Simulation summary

At the r2SCAN+rVV10 level, Al3 As1 Se3 in Cm (at 600 K) shows a lattice thermal conductivity along the a axis of 4.1 W/(m·K), a lattice thermal conductivity along the b axis of 7.3 W/(m·K) and a phonon thermal conductivity parallel to c of 3.8 W/(m·K).
At the DFT-HSE06 level, Se4 Sn1 Te1 in C2/m shows a theoretical band-gap energy of 0.5 eV.
At the r2SCAN with spin–orbit coupling level, As1 Sr1 in P-62m (remark: The undoped crystal's own electrons and holes change the coefficient by 10 μV/K or more up to 10¹⁸ per cm³ at 300 K, up to 10¹⁹ at 600 K and up to 10²⁰ at 900 K, and the second set's often at heavier doping and lower temperature too. Those values, of which some even have their sign reversed, hang on the gap, and on giving electrons and holes the same relaxation time. r2SCAN usually makes a gap too narrow. HSE06 gives these bands a gap of 0.55 eV) shows an intrinsic Seebeck coefficient along the a axis at 300 K of 165 μV K⁻¹, an intrinsic Seebeck coefficient along the a axis at 600 K of 155 μV K⁻¹, an intrinsic Seebeck coefficient along the a axis at 900 K of 174 μV K⁻¹, an intrinsic Scc(300 K) of -409 μV K⁻¹, an intrinsic Scc(600 K) of -291 μV K⁻¹ and an intrinsic Scc(900 K) of -258 μV K⁻¹.
According to DFT-r2SCAN, Ru2Sn3 in Pcca has a theoretical band-gap energy of 0.0 eV.
At the r2SCANh level, cubic calcium zirconate in Pm-3m shows a ΔEf of -3.4 eV atom⁻¹. Experimentally, CaZrO3 (Pnma) has a formation enthalpy of -1776 kJ/mol (powder, 298.15 K, hydrofluoric acid solution calorimetry).
According to r2SCAN with spin–orbit coupling, C6H8Cl2O4Pb2 in P21/c has a valence-band spin splitting Δv of 0.00 meV, a k-linear spin-splitting coefficient of the valence band of 0.00 eV Å, a CB spin splitting of 0.00 meV and a k-linear conduction-band spin-splitting coefficient of 0.00 eV Å.
According to r2SCAN+rVV10, Ni1 Se5 Ta1 in Cmcm has a compression modulus of 42 GPa.
According to DFT-r2SCAN, Cr1 Sb1 Ti1 in Pnma has a Fermi-level density of states of 0.28 per eV per atom.
At the DFT-PBEsol level, C4 F2 O2 Tl1 in P-1 (+1.5% uniaxial strain along [010], other dimensions held) shows an electron effective mass m* of 1.45 m0.
At the DFT (LDA) level, As1 Nb2 P1 in Cm (remark: doubtful: it includes the strain energy of another functional's geometry) shows a ΔEf of -0.9 eV atom⁻¹.
At the MGGAC level, a (100) thin film of Ca2 Mg1 Pt2 (about 9 Å thick) (remark: doubtful) shows a density of states within about 0.2 eV of the Fermi energy of 0.427 states/eV per atom.
According to r2SCAN+rVV10, C2H8N4O4S2 in P-1 has a conduction-band density-of-states effective mass of 2.3 m0, a Nc at 300 K of 8.6e+19 cm^-3, a gap to the next-higher conduction band of 0.42 eV, an effective mass of holes of 5.0 m0, a hole DOS effective mass of 4.6 m0 and a Nv at 300 K of 2.5e+20 cm^-3.
According to r2SCAN+rVV10, C10H12MnO4P in P-1 has a minimum H–C interatomic distance of 1.09 Å, a minimum C–O interatomic distance of 1.15 Å, a minimum H–P interatomic distance of 1.42 Å and a minimum Mn–C interatomic distance of 1.80 Å.
According to r2SCAN+U, Ag1 Ni1 O6 Pu1 in P-31c has a principal EFG component Vzz at the O site of -7.71 ×10²¹ V/m², an asymmetry parameter of the electric field gradient at O of 0.66, an unsigned quadrupole coupling constant (QCC) of O of 4.77 MHz and a highest-frequency O NQR line of 1.34 MHz.
According to DFT-HSE06, CsNO3 (cesium nitrate) in R32 has a theoretical minimum direct band gap of 5.295 eV.
According to DFT-r2SCAN, Al3 N3 Ta2 Ti4 in C2/c has a V/N of 13 Å³/atom.